Computed values

Task: estimate the DFT-r2SCAN result for La₅Rh₂ [C2/c, no. 15].
Answer: E_hull 8 meV atom⁻¹, cohesive energy of the solid 4.90 eV per atom and ρ_calc 7.01 g/cc

Task: estimate the DFT-r2SCAN result for yttrium tantalate (YTaO₄) [P2₁/c, no. 14].
Answer: E_hull 21 meV atom⁻¹, cohesive energy of the solid 7.45 eV per atom, ρ_calc 7.44 g/cc and E_form (SOC) -3.540 eV per atom
In the lab, YTaO4 (M' monoclinic, P2/c) shows a formation enthalpy of -2067 kJ/mol (powder, 298 K, oxide melt solution calorimetry with literature oxide enthalpies). In the lab, YTaO4 (phase not stated) shows a density of 7.5 g/cm³ (Nb-activated phosphor).

Task: estimate the DFT-r2SCAN result for Ca₃Zr₃WN₈ [R3̄m, no. 166].
Answer: E_hull 50 meV atom⁻¹, cohesive energy of the solid 6.12 eV per atom, ρ_calc 5.64 g/cc and E_form (SOC) -1.480 eV per atom

Task: estimate the DFT-r2SCAN result for CaMgZn₂O₄ [I4̄2m, no. 121].
Answer: E_hull 115 meV atom⁻¹, cohesive energy of the solid 4.51 eV per atom and ρ_calc 4.18 g/cc

Task: estimate the r2SCAN+rVV10 result for BaPbIn₂Br₆ [R3, no. 146].
Answer: E_hull 91 meV atom⁻¹, cohesive energy of the solid 3.24 eV per atom, ρ_calc 5.01 g/cc and E_form (SOC) -1.260 eV per atom

Q: What does r2SCAN+U give for NaCr₂MoF₈ [C2/m, no. 12]?
A: The E_hull is 87 meV atom⁻¹ and the ρ_calc is 3.84 g/cc.

Q: What does r2SCAN+rVV10 give for phosphorus oxybromide (POBr₃) [Pnma, no. 62]?
A: The E_hull is 3 meV atom⁻¹, the cohesive energy of the solid is 3.02 eV per atom and the ρ_calc is 3.49 g/cc.
In experiments on POBr3 (phase not stated), the density is 3.428 g/cm³ (90 K).

Task: estimate the r2SCAN+U+rVV10 result for CsCuCrCl6 [C2].
Answer: E_hull 61 meV atom⁻¹ and ρ_calc 2.97 g/cc

Task: estimate the DFT-r2SCAN result for aluminate sodalite Ca₄Al₆O₁₂S.
Answer: E_hull 11 meV atom⁻¹, cohesive energy of the solid 6.15 eV per atom and ρ_calc 2.47 g/cc

Task: estimate the r2SCAN+rVV10 result for Cs₂Au₂Se₃ [C2/c, no. 15].
Answer: E_hull 10 meV atom⁻¹, cohesive energy of the solid 3.24 eV per atom, ρ_calc 6.44 g/cc and E_form (SOC) -0.755 eV per atom

Q: What does r2SCAN+rVV10 give for GeOF₂ [Pnna, no. 52]?
A: The E_hull is 91 meV atom⁻¹, the cohesive energy of the solid is 4.40 eV per atom and the ρ_calc is 3.70 g/cc.

Q: What does r2SCAN+U+rVV10 give for Cu₂SbCl₆ [C2, no. 5]?
A: The E_hull is 80 meV atom⁻¹, the ρ_calc is 3.47 g/cc and the E_form (SOC) is -0.778 eV per atom.

Task: estimate the DFT-r2SCAN result for BaIn₂O₄ [P2₁/c, no. 14].
Answer: E_hull 20 meV atom⁻¹, cohesive energy of the solid 4.75 eV per atom and ρ_calc 6.91 g/cc

Task: estimate the r2SCAN+U result for Na₂LiNiCl₆ [P1, no. 1].
Answer: E_hull 104 meV atom⁻¹ and ρ_calc 2.50 g/cc

Q: What does r2SCAN+rVV10 give for C₁₆H₁₅ClN₂O₆ [P1̄, no. 2]?
A: The E_hull is 310 meV atom⁻¹, the cohesive energy of the solid is 4.94 eV per atom and the ρ_calc is 1.60 g/cc.

Q: What does r2SCAN+rVV10 give for CsRb2BiBr6 [P21/c]?
A: The E_hull is 38 meV atom⁻¹, the cohesive energy of the solid is 2.94 eV per atom, the ρ_calc is 4.13 g/cc and the E_form (SOC) is -1.515 eV per atom.

Task: estimate the DFT-r2SCAN result for CsLu₂F₈ [Cmmm, no. 65].
Answer: E_hull 10 meV atom⁻¹, cohesive energy of the solid 5.26 eV per atom and ρ_calc 6.30 g/cc

Q: What does r2SCAN+rVV10 give for Rb₂MgNp₂Se₆ [C2/m, no. 12]?
A: The E_hull is 18 meV atom⁻¹, the cohesive energy of the solid is 4.26 eV per atom, the ρ_calc is 5.40 g/cc and the E_form (SOC) is -1.571 eV per atom.

Task: estimate the DFT-r2SCAN result for Li₂PaUN₄ [I4̄m2, no. 119].
Answer: E_hull 0.0 meV atom⁻¹, cohesive energy of the solid 5.79 eV per atom, ρ_calc 8.21 g/cc and E_form (SOC) -1.547 eV per atom

Task: estimate the r2SCAN+rVV10 result for InSn₂SbSe₅ [Cmc2₁, no. 36].
Answer: E_hull 39 meV atom⁻¹, cohesive energy of the solid 3.32 eV per atom, ρ_calc 5.85 g/cc and E_form (SOC) -0.439 eV per atom

Q: What does r2SCAN+rVV10 give for C₁₈H₁₆ClNO [P2₁, no. 4]?
A: The E_hull is 269 meV atom⁻¹, the cohesive energy of the solid is 5.02 eV per atom and the ρ_calc is 1.39 g/cc.

Q: What does r2SCAN+rVV10 give for Rb₃PrPm₂S₆ [C2/m, no. 12] (remark: 4f levels left out)?
A: The E_hull is 1 meV atom⁻¹ and the ρ_calc is 4.21 g/cc.

Q: What does r2SCAN+rVV10 give for CaH₂At₂ [C2/m, no. 12]?
A: The E_hull is 19 meV atom⁻¹, the ρ_calc is 4.80 g/cc and the E_form (SOC) is -0.841 eV per atom.

Q: What does r2SCAN+rVV10 give for Na₂ScInBr₆ [R3, no. 146]?
A: The E_hull is 38 meV atom⁻¹, the cohesive energy of the solid is 3.41 eV per atom and the ρ_calc is 3.71 g/cc.